Na$_3$Tl$_3$CrBr$_8$ [C2/m, no. 12] was studied in HSE06, where its maximum absolute local magnetic moment on Cr (atomic-sphere integration) equals 3.61 μB.
Within HSE06, LaGaOSe$_2$ [Pca2$_1$, no. 29] is found to have a theoretical E$_{gap}$ of 2.61 eV.
TiTa$_2$Te$_4$ [C2/m, no. 12] was studied in r2SCAN, where its theoretical band gap with SOC equals 0.00 eV.
1T-Gd2CCl2 [P-3m1] was studied in r2SCAN+rVV10, where its theoretical min. direct gap equals 1.02 eV.
EuPdCd(100) [Pnma, no. 62] (top layer Eu, then Cd) was studied in r2SCAN, where its m$_{loc}$ of the uppermost Eu sites equals 6.92 μB.
Within r2SCAN, Fe$_6$CoSi [R3m, no. 160] is found to have an average volume per atom of 11.3 Å³/atom.
VSiC$_2$ [R3m, no. 160] (cell parameters taken from MoSiC$_2$) was studied in PBEsol, where its resistivity–mean free path product in the basal plane equals 16.36 10⁻¹⁶ Ω m² and its ρλ along the c-axis equals 11.53 10⁻¹⁶ Ω m².
BaAgCuSe$_2$ [Cmme, no. 67] was studied in r2SCAN+rVV10 (remark: elastically unstable), where its elastic modulus c$_{44}$ equals 28.3 GPa, its elastic modulus c$_{55}$ equals 27.2 GPa and its elastic modulus c$_{66}$ equals -10.8 GPa.
Within r2SCAN, Y$_2$TaMnSi$_2$ [P$\bar{4}$m2, no. 115] is found to have a theoretical E$_{gap}$ of 0.00 eV.
B2 NiMn (+1.6% uniaxial strain parallel to [110]) was studied in r2SCAN (remark: without LO-TO splitting), where its ω$_{max}$(Γ) equals 265 cm^-1.
LuScTa$_2$O$_8$ [P2, no. 3] was studied in B1WC, where its theoretical E$_{gap}$ equals 5.60 eV.
Within HSE06, the (001) surface of Mo8O23 [P2/c] (ending in half a plane of O over MoO, half a plane of O and 2 O, from the bulk band edges) is found to have a valence band maximum below the vacuum level of 6.90 eV.
Conduction-band electrons in ThReB$_4$ [Cmmm, no. 65] was studied in r2SCAN+SOC (remark: The undoped crystal's own electrons and holes change the coefficient by 10 μV/K or more up to 10²¹ per cm³ at 300 K, up to 10²¹ at 600 K and up to 10²¹ at 900 K, and the second set's often at heavier doping and lower temperature too. Those values hang on the overlap, and on giving electrons and holes the same relaxation time. r2SCAN can close a real gap. HSE06 gives these bands no gap), where its maximum power factor divided by relaxation time at 300 K equals 0.77 ×10¹⁰ W/(m K² s), its maximum power factor divided by relaxation time at 600 K equals 1.8 ×10¹⁰ W/(m K² s) and its maximum power factor divided by relaxation time at 900 K equals 2.8 ×10¹⁰ W/(m K² s).
Zr$_4$GaAl [P4/mcc, no. 124] was studied in r2SCAN, where its EFG tensor eigenvalue V$_{zz}$ for Zr equals 9.20 ×10²¹ V/m², its η of the EFG at Zr equals 0.18, its modulus of the zirconium nuclear quadrupole coupling e²Qq/h equals 39.2 MHz, its frequency of the uppermost Zr NQR line equals 11.7 MHz, its EFG tensor eigenvalue V$_{zz}$ for Ga equals 7.53 ×10²¹ V/m² and its η of the EFG at Ga equals 0.00.
Cu$_2$Au$_5$Al [Pbam, no. 55] was studied in r2SCAN, where its elastic modulus c$_{11}$ equals 219 GPa, its elastic modulus c$_{12}$ equals 105 GPa, its elastic modulus c$_{13}$ equals 136 GPa, its elastic modulus c$_{22}$ equals 203 GPa, its elastic modulus c$_{23}$ equals 140 GPa and its elastic modulus c$_{33}$ equals 184 GPa.
CuScSnS$_3$ [Pnma, no. 62] was studied in r2SCAN, where its modulus of the scandium nuclear quadrupole coupling e²Qq/h equals 5.94 MHz, its frequency of the uppermost Sc NQR line equals 1.24 MHz, its EFG tensor eigenvalue V$_{zz}$ for Sn equals 0.90 ×10²¹ V/m² and its η of the EFG at Sn equals 0.82.
Within r2SCAN, Ba$_2$Au$_2$Sn [Immm, no. 71] (under biaxial strain of +3% in the (100) plane) is found to have an average volume per atom of 31.5 Å³/atom.
Within r2SCAN, SrDy$_2$Al$_2$O$_7$ [I4/mmm, no. 139] is found to have a strongest infrared line wavenumber of 469 cm^-1, an intensity of the strongest infrared line of 2803 km/mol, a ΣI_IR of 9397 km/mol and a frequency of the highest polar LO mode of 807 cm^-1.
Experimentally, PdSe (P42/mbc) has a volume of 19.50 Å³/atom (153 K, diffraction). Within PBE+D3, PdSe [P4$_2$/mbc, no. 135] is found to have an average volume per atom of 19.8 Å³/atom.
Within r2SCAN, Ru$_2$AlP [P4/mmm, no. 123] is found to have an intraband plasma frequency of 5.53 eV, an rms Fermi velocity ⟨v_F²⟩^(1/2) of 9.53 ×10⁵ m/s, an electrical resistivity times electron MFP of 15.9 ×10⁻¹⁶ Ω m², a smallest intraband plasma frequency of 4.54 eV, a maximum plasma frequency of 5.96 eV and a ρλ along the most favorable axis of 13.5 ×10⁻¹⁶ Ω m².
Within HSE06, CuMn(SeO$_4$)$_2$ [C2/m, no. 12] is found to have a theoretical min. direct gap of 3.25 eV.
Ti$_5$VIr$_2$ [P$\bar{4}$m2, no. 115] was studied in r2SCAN, where its relative change in magnetic moment per unit volumetric strain, (dM/M)/(dV/V) equals 3.47 and its bulk modulus B equals 184 GPa.
An atomically thin sheet of KSnFI$_2$ [P2$_1$/m, no. 11] (2-layer-thick film) was studied in r2SCAN+D3(BJ), where its surface electron affinity χ equals 2.71 eV.
Within HSE06, GaSi$_2$HS [R3m, no. 160] is found to have a theoretical E$_{gap}$ of 1.85 eV.
Within r2SCAN+rVV10, MnPdPtO$_6$ [P312, no. 149] is found to have a largest local spin magnetic moment μ$_{spin}$ of 2.915 μB.
Within r2SCAN with HSE06 band edges, antisite Zn on the Mg sublattice (Zn$_{Mg}$) in Mg$_3$ZnS$_4$ [P$\bar{4}$3m, no. 215] is found to have a number of singly occupied orbitals in the +1 charge state of 1 and a number of singly occupied orbitals in the 0 charge state of 0.00.
Within r2SCAN, BaNb$_2$F$_{12}$ [P1, no. 1] is found to have a hole mass 4° off [1$\bar{1}$0] of 12 m_e and a hole mass 4° off [110] of 30 m_e.
SiSSe [Cmmm] (at 8 GPa) was studied in optPBE-vdW, where its theoretical lowest direct bandgap equals 1.480 eV.
Experimentally, unstrained BaO (Fm-3m) has a static permittivity of 34 (at 248 and 333 K, 600 MHz). Within SG4, NiAs-type BaO (-2.4% uniaxial strain parallel to [1$\bar{1}$00]) is found to have a static dielectric constant κ of 27.1.
Experimentally, Mg2SiO4 (Pnma) has a shear modulus of 81 GPa (olivine, 298 K), a Young's modulus of 201.39 GPa (forsterite) and a Poisson's ratio of 0.239 (orthorhombic, 293 K, polycrystal average from single-crystal data). alpha-Mg$_2$SiO$_4$ was studied in rev-vdW-DF2, where its aggregate shear modulus equals 78.1 GPa, its effective isotropic Young modulus Y equals 194 GPa, its isotropic transverse contraction ratio equals 0.238, its single-crystal elastic constant C11 equals 193 GPa, its single-crystal elastic constant C12 equals 69.0 GPa and its single-crystal elastic constant C13 equals 64.5 GPa.
Sr$_2$GeSe$_2$S$_2$(010) [Ama2, no. 40] (top layer S, then 2 Se, Ge, Sr, S and 2 Sr) was studied in r2SCAN+rVV10, where its E − E$_{VBM}$ of occupied surface states equals 1.59 eV and its isotropic part of the surface stress tensor (positive for tension) equals 0.4 N/m.
V$_2$CrNi [P4/mmm, no. 123] was studied in r2SCAN, where its N_3d(E$_F$) of V in states/(eV·V atom) equals 0.58, its N_3d(E$_F$) of Cr in states/(eV·Cr atom) equals 0.26 and its N_3d(E$_F$) of Ni in states/(eV·Ni atom) equals 0.32.